Calculated properties

LDA run on tetragonal BaO₂, at 10 GPa finished: hole mass (harmonic mean over directions) = 2.791 m_e
PBE run on ordered Na₀.₅Li₀.₅TaO₃ (R3) finished: hole mass (harmonic mean over directions) = 2.417 m_e
optB88-vdW run on W3MoS6Se2 (P3m1), -1.5% uniaxial strain along [11-20] finished: hole mass (harmonic mean over directions) = 0.844 m_e, energy relative to the unstrained cell = 2.917 meV/atom, uniaxial stress, positive in tension = -3.320 GPa
r2SCAN+D3(BJ) run on cubic SnBaO₃ (Pm3̄m), at 10 GPa (remark: doubtful) finished: hole mass (harmonic mean over directions) = 0.981 m_e
r²SCAN run on wurtzite ZnTe (P6₃mc) finished: hole mass (harmonic mean over directions) = 0.284 m_e; vs lab value: ZnTe (phase not stated): hole mass = 0.6 m_e (300 K, zincblende and wurtzite not distinguished)
RPBE run on TiSiO4 (I-4m2) (remark: doubtful: the cell's symmetry or starting geometry may have kept it from a lower structure) finished: hole mass (harmonic mean over directions) = 1.677 m_e
r²SCAN run on CuCNO (R3m) (remark: doubtful) finished: hole mass (harmonic mean over directions) = 1.799 m_e
PBE run on ordered Mg₀.₅Zn₀.₅O (P6̄m2), -3% biaxial strain in the (0001) plane finished: hole mass (harmonic mean over directions) = 0.999 m_e
PBEsol run on CsAu3Se2 (P-3m1) finished: hole mass (harmonic mean over directions) = 0.408 m_e, shear modulus (Hill average) = 6.24 GPa, Young's modulus (Hill average) = 16.16 GPa, elastic constant C11 = 27.63 GPa, elastic constant C12 = 11.06 GPa
r2SCAN+rVV10 run on B₂NP (Amm2) finished: hole mass (harmonic mean over directions) = 0.264 m_e
PBEsol run on Bi2O2Se (I4/mmm) finished: hole mass (harmonic mean over directions) = 0.475 m_e; vs lab value: hole mass = 2.41 m_e (single crystal, longitudinal, ARPES)
LDA run on ordered In₀.₆Ga₀.₄P (R3m), -1.5% biaxial strain in the (0001) plane finished: hole mass (harmonic mean over directions) = 0.153 m_e, energy relative to the unstrained cell = 5.203 meV/atom, mean in-plane stress, positive in tension = -2.488 GPa